hcp Ru (P63/mmc), at 6 GPa | LDA | calculated band gap 0.00 eV; vs lab value: Ru (P63/mmc) at ambient pressure: band gap = 0 eV (a metal, no gap)